Calculated properties

compound & symmetry & system & theory & result & experiment \\
\hline
ordered Sc0.75Al0.25N & I4/mmm & - & PBEsol & K_0 219 GPa & - \\
Mo1 Se1 Te1 & R3m & nanosheet, layer count 3 & SevenNet-0+D3(BJ) (machine-learned potential) & cleavage energy 0.6 J/m2 & - \\
F2 Ge1 & P212121 & compare: mixture & PBEsol & PBEsol equilibrium volume 16.34 Å3/atom; E_f (PBEsol) -2.065 eV/atom & volume 16.73 Å³/atom (diffraction), formation enthalpy -157.35 kcal/mol (298 K) \\
As2 Be2 Mg1 & P-3m1 & - & r²SCAN & calculated E_g 0.9 eV & - \\